First-principles data

Within PBEsol, zinc-blende SiGe in F-43m (-0.5% biaxial strain in the (001) plane) is found to have a volume of 21 Å³ per atom.
trigonal Al3NP2 in P3m1, no. 156 (+1.6% biaxial strain in the (11-20) plane) was studied in r2SCAN, where its volume equals 17 Å³ per atom.
trigonal Li4BiSe2I3 in P3m1, no. 156 was studied in r²SCAN+D4, where its volume equals 29 Å³ per atom.
tetragonal V5Ga3 in I4/mcm, no. 140 was studied in r2SCAN, where its volume equals 14 Å³ per atom.
Within PW91, trigonal ScGaAlN3 in P3m1, no. 156 is found to have a volume of 10 Å³ per atom.
Within r2SCAN, spinel HgAl2S4 is found to have a volume of 20 Å³ per atom. In the lab, HgAl2S4 (I-4) shows a volume of 22.07 Å³/atom (diffraction).
Within r2SCAN, rhombohedral Ca2Pd9Zn8 in R-3m, no. 166 is found to have a volume of 17 Å³ per atom.
Within r2SCAN, AgCu3S2 in P21 is found to have a volume of 18 Å³ per atom.
Within PBE, tetragonal Ga4AlN5 in I-4m2, no. 119 is found to have a volume of 12 Å³ per atom.
rhombohedral Sr3Ga3Si2GeH3 in R3, no. 146 was studied in PET-OMAD-S (machine-learned potential), where its volume equals 18 Å³ per atom.
Within LDA, gamma-titanium aluminide is found to have a volume of 15 Å³ per atom.
Within PBE, beta′-MgAg is found to have a volume of 19 Å³ per atom. Measurements on it find a volume of 17.64 Å³/atom (diffraction).
Pt5Ga3 in Pbam was studied in PBE, where its volume equals 15 Å³ per atom. Experiment gives Pt5Ga3 (Cmmm) a volume of 14.74 Å³/atom (diffraction).
Within r2SCAN, TiCuAl2 in P4/mmm is found to have a volume of 14 Å³ per atom.
Within rev-vdW-DF2, cubic Li3CuO2 in Pn-3m, no. 224 is found to have a volume of 9 Å³ per atom.
Within r2SCAN, LuBi2O4I in P4/mmm is found to have a volume of 18 Å³ per atom. Experiment gives LuBi2O4I (P4/mmm) a volume of 17.89 Å³/atom (diffraction).
ZnCo2Se4 in Fd-3m was studied in r2SCAN, where its volume equals 18 Å³ per atom.
δ-lithium aluminum oxide was studied in r2SCAN, where its volume equals 8 Å³ per atom. Experimentally, LiAlO2 (P41212) has a volume of 10.43 Å³/atom (345 K, diffraction).
rhombohedral CaTiO3 (calcium titanate) in R-3, no. 148 was studied in PBEsol, where its volume equals 12 Å³ per atom. When CaTiO3 (Pnma) is measured, the volume is 11.17 Å³/atom (diffraction).
rhombohedral GeF3 in R-3, no. 148 was studied in r2SCAN, where its volume equals 14 Å³ per atom.
Within LAK, hexagonal Be (beryllium) in P6_3/mmc, no. 194 is found to have a volume of 8 Å³ per atom. When it is measured, the volume is 8.11 Å³/atom (diffraction).
monoclinic Cs2GaAlH6 in C2/m, no. 12 was studied in r2SCAN, where its volume equals 20 Å³ per atom.
Within r²SCAN+rVV10, scheelite-type lutetium arsenate is found to have a volume of 11 Å³ per atom. Experimentally, LuAsO4 (I41/amd) has a volume of 12.53 Å³/atom (diffraction).
Within r2SCAN, tetragonal ScPtCd in I4mm, no. 107 is found to have a volume of 19 Å³ per atom.